Computed values

## Rh (rhodium)
PBEsol+DMFT results
largest long-lived d-shell local moment in the paramagnetic state: 0.136 μ_B
maximum short-time (τ = 0) d-shell moment: 1.326 μ_B
mass enhancement m*/m: 1.226

## Na3Cu4S4 in Pbam, #55
r²SCAN results
volume: 17.6 Å^3/atom
expt.: volume 17.96 Å³/atom (diffraction)